Calculated properties

[DFT-r2SCAN] Fe4TiHf [P-3m1] (remark: doubtful): volume = 13.9 Å³ per atom
[DFT-r2SCAN] YInSiGeO7 [P1]: volume = 12.9 Å³ per atom
[PET-OMat-S (machine-learned potential)] Mg2ZnS3 [P-3m1]: volume = 17.5 Å³ per atom
[DFT-PBEsol] Cu2MgBaP2 [P-3m1]: volume = 18.2 Å³ per atom
[TM] NbCrMo2N4 [P-3m1]: volume = 9.7 Å³ per atom
[DFT-r2SCAN] YNaS2 [R-3m]: volume = 22.7 Å³ per atom; vs expt.: volume 22.49 Å³/atom (302 K, diffraction)
[MS-PBEl] TaRh2Al5 [I4/mmm]: volume = 14.8 Å³ per atom
[r²SCAN+rVV10] C10H12BrNO3S [P21]: volume = 10.1 Å³ per atom
[DFT-PBE] fcc Rh: volume = 14.0 Å³ per atom; vs expt.: volume 13.75 Å³/atom (diffraction)
[DFT-r2SCAN] SrTiF6·2H2O [P21/c]: volume = 11.4 Å³ per atom
[DFT-PBEsol] Ir3Pt5P3 [I41md]: volume = 14.7 Å³ per atom
[DFT-r2SCAN] MgRu4Si3 [P4/mmm]: volume = 12.7 Å³ per atom
[r²SCAN+rVV10] C30H24N4 [P-1]: volume = 9.2 Å³ per atom
[DFT-r2SCAN] Al3PtSc2 [R-3m]: volume = 17.3 Å³ per atom
[r²SCAN+rVV10] SrZrSb [P4/nmm]: volume = 29.1 Å³ per atom
[r²SCAN+rVV10] C22H28Cd3N2O14P2 [P-1]: volume = 8.9 Å³ per atom
[DFT-r2SCAN] Li3Y3W2O12 [Ia-3d]: volume = 11.3 Å³ per atom
[DFT-r2SCAN] WOsLiO6 [P42nm]: volume = 10.9 Å³ per atom
[DFT-r2SCAN] Ru7Ca2B8 [P42/m]: volume = 12.1 Å³ per atom
[PET-OMat-S (machine-learned potential)] HgCdTe2 [P-4m2]: volume = 36.7 Å³ per atom
[r²SCAN+U] Mn4MgCu3O12 [Im-3]: volume = 9.2 Å³ per atom
[DFT-r2SCAN] Ti2Nb [I4/mmm]: volume = 17.4 Å³ per atom
[DFT-r2SCAN] Ni4PdAl5 [P4/mmm]: volume = 12.2 Å³ per atom
[SOGGA] wurtzite-stannite SnHgAg2Se4, -1% uniaxial strain along [001]: volume = 26.9 Å³ per atom; vs expt.: unstrained SnHgAg2Se4 (Pmn21): volume 27.13 Å³/atom (diffraction)